As2 Cu2 La1 [Fmmm] was studied in r²SCAN, where its a-axis length equals 5.699 Å, its cell length b equals 5.697 Å, its unit cell dimension c equals 11.53 Å, its ρ equals 7.381 g cm⁻³, its average nearest-neighbor distance equals 2.603 Å and its mean nearest-neighbour (NN) distance of arsenic for a coordination number of 4 equals 2.450 Å.
Within r2SCAN+D3(BJ), Nb4Si3GeSe4 [I-42m] is found to have an a-axis length of 4.867 Å, a unit cell dimension c of 18.64 Å, a ρ of 6.353 g cm⁻³ and an average nearest-neighbor distance of 2.582 Å.
Within r²SCAN, Ba1 Co2 Si1 [Pmmn] is found to have an a-axis length of 4.091 Å, a cell length b of 6.788 Å, a ρ of 5.644 g cm⁻³ and an average nearest-neighbor distance of 2.529 Å.
η-AuSn4 [Ccce] (-0.8% uniaxial strain along [001]) was studied in r²SCAN, where its a-axis length equals 6.504 Å, its cell length b equals 12.07 Å, its unit cell dimension c equals 6.480 Å, its ρ equals 8.774 g cm⁻³, its average nearest-neighbor distance equals 2.890 Å and its min. Au–1NN distance equals 2.890 Å. When AuSn4 (Ccce) is measured, a = 6.516 Å (298 K, Bond X-ray diffractometry, on the paper's own axes). When unstrained AuSn4 (Aea2) is measured, the density is 8.931 g/cm³ (297.8 K, specific gravity of alloy at this composition).
Cr1 O2 Sn1 [P63/mmc] (parallel magnetic moments) was studied in GGA-PBEsol, where its a-axis length equals 3.048 Å, its unit cell dimension c equals 13.05 Å, its ρ equals 6.411 g cm⁻³ and its average nearest-neighbor distance equals 2.080 Å.
Within r²SCAN, CdZn7S7Se [P3m1] is found to have an a-axis length of 3.859 Å, a unit cell dimension c of 25.52 Å, a ρ of 4.405 g cm⁻³ and an average nearest-neighbor distance of 2.354 Å.
Within r2SCAN+D3(BJ), C4H12Br4FeP [F-43m] (at 2 GPa) is found to have an a-axis length of 10.48 Å, a ρ of 2.692 g cm⁻³, an average nearest-neighbor distance of 1.400 Å, a min. Fe–1NN distance of 2.322 Å, a largest Fe–ligand distance in the first coordination shell of 2.322 Å and a ΔV/V0 of -13.48 %.
K2 O3 Si1 [P21/c] was studied in GGA-PBE (remark: it relaxed far from the starting structure), where its a-axis length equals 6.317 Å, its cell length b equals 13.344 Å, its unit cell dimension c equals 15.930 Å and its angle β between lattice vectors a and c equals 108.17 degrees.
Al2 N8 Zn3 Zr3 [Cm] was studied in r²SCAN, where its a-axis length equals 11.37 Å, its cell length b equals 6.853 Å and its unit cell dimension c equals 5.278 Å.
ordered InP0.25Sb0.75 [R3m] was studied in r²SCAN, where its a-axis length equals 4.524 Å, its unit cell dimension c equals 44.39 Å, its ρ equals 5.417 g cm⁻³, its average nearest-neighbor distance equals 2.729 Å, its min. P–1NN distance equals 2.564 Å and its largest P–ligand distance in the first coordination shell equals 2.704 Å.
Within GGA-PBEsol, VSnS3Se [Ima2] (+1% biaxial strain in the (001) plane) is found to have an a-axis length of 7.830 Å, a cell length b of 10.39 Å, a unit cell dimension c of 6.506 Å, a ρ of 4.327 g cm⁻³, an average nearest-neighbor distance of 2.404 Å and a min. Se–1NN distance of 2.530 Å.
Within r²SCAN, MnP-type PdSi is found to have an a-axis length of 5.569 Å, a cell length b of 3.454 Å, a unit cell dimension c of 6.139 Å, a ρ of 7.565 g cm⁻³, an average nearest-neighbor distance of 2.437 Å and a min. Si–1NN distance of 2.437 Å. In the lab, it shows a = 5.617, b = 3.391, c = 6.153 Å (diffraction, on the paper's own axes) and a density of 7.693 g/cm³ (MnP type, X-ray density).
A 2D sheet of In1 Sb2 Se1 (parallel-stacked bilayer, Sb on top of Sb) was studied in r2SCAN+D3(BJ), where its a-axis length equals 4.078 Å, its average nearest-neighbor distance equals 2.786 Å, its thickness between the outermost atoms equals 13.06 Å and its centre-to-centre interlayer spacing equals 7.831 Å.
Within revTPSS, Ti4O7 [P-1] is found to have an a-axis length of 5.594 Å, a cell length b of 6.912 Å, a unit cell dimension c of 7.137 Å, a lattice angle α of 64.18 degrees, an angle β between lattice vectors a and c of 71.14 degrees and a γ of 75.16 degrees. In experiments on it, a = 5.593 Å (X-ray diffraction, on the paper's own axes).
Within r²SCAN, Au1 Cl1 [I41/amd] (biaxially strained by -1.5% in the (001) plane) is found to have an a-axis length of 6.805 Å, a unit cell dimension c of 8.734 Å, a ρ of 7.633 g cm⁻³ and a perpendicular strain ε⊥ along the (001) normal of 1.276 %. In the lab, unstrained Au1 Cl1 (I41/amd) shows a = 6.734, c = 8.674 Å (single crystal) and a density of 7.8 g/cm³ (293 K, pycnometry).
MgHCl [P63/mmc] was studied in r²SCAN, where its a-axis length equals 4.374 Å, its unit cell dimension c equals 7.087 Å, its ρ equals 1.718 g cm⁻³, its average nearest-neighbor distance equals 2.023 Å, its min. H–1NN distance equals 1.772 Å and its largest H–ligand distance in the first coordination shell equals 1.772 Å.
Co1 Rh1 [C2/m] was studied in GGA-PBEsol, where its a-axis length equals 8.565 Å, its cell length b equals 2.607 Å, its unit cell dimension c equals 4.402 Å, its ρ equals 11.16 g cm⁻³, its average nearest-neighbor distance equals 2.506 Å and its cell angle beta (conventional cell) equals 101.4 degrees.
δ′-Ti2N [I41/amd] (biaxially strained by +0.75% in the (110) plane) was studied in r²SCAN, where its a-axis length equals 4.138 Å, its unit cell dimension c equals 8.930 Å, its ρ equals 4.768 g cm⁻³, its average nearest-neighbor distance equals 2.060 Å, its min. Ti–1NN distance equals 2.060 Å and its largest Ti–ligand distance in the first coordination shell equals 2.076 Å. Experimentally, unstrained Ti2N (I41/amd) has a = 4.14, c = 8.805 Å (diffraction). Experimentally, unstrained Ti2N (P42/mnm) has a density of 4.91 g/cm³ (X-ray density).
Within r²SCAN, Al2 Fe1 Mn1 [Fm-3m] is found to have an a-axis length of 5.959 Å, a ρ of 5.173 g cm⁻³ and an average nearest-neighbor distance of 2.580 Å.
Within r²SCAN, delafossite CuAlO2 [R-3m] is found to have an a-axis length of 2.843 Å, a unit cell dimension c of 16.97 Å, a ρ of 5.138 g cm⁻³, an average nearest-neighbor distance of 1.875 Å and a mean nearest-neighbour (NN) distance of aluminum for a coordination number of 6 of 1.903 Å. In the lab, it shows a = 2.857, c = 16.939 Å (delafossite) and a density of 5.104 g/cm³ (rhombohedral, X-ray).
CsCl-type HoRh was studied in HSE, where its a-axis length equals 3.382 Å. Experimentally, it has a = 3.377 Å (diffraction).
Within HSE, Ge3 Pb1 S1 Se3 [Cm] (-2.25% uniaxial deformation along [010]) is found to have an a-axis length of 14.66 Å, a cell length b of 3.889 Å, a unit cell dimension c of 6.978 Å, a ρ of 5.890 g cm⁻³, an average nearest-neighbor distance of 2.621 Å and a min. Se–1NN distance of 2.572 Å.
Hg1 Na4 Sb2 [R-3m] was studied in r²SCAN, where its a-axis length equals 5.398 Å, its unit cell dimension c equals 28.09 Å, its ρ equals 3.768 g cm⁻³ and its average nearest-neighbor distance equals 2.973 Å.
Within r²SCAN, Na2La4Ta2S11O [P1] is found to have an a-axis length of 6.510 Å, a cell length b of 7.265 Å, a unit cell dimension c of 9.626 Å, a ρ of 4.859 g cm⁻³, an average nearest-neighbor distance of 2.480 Å and a min. La–1NN distance of 2.469 Å.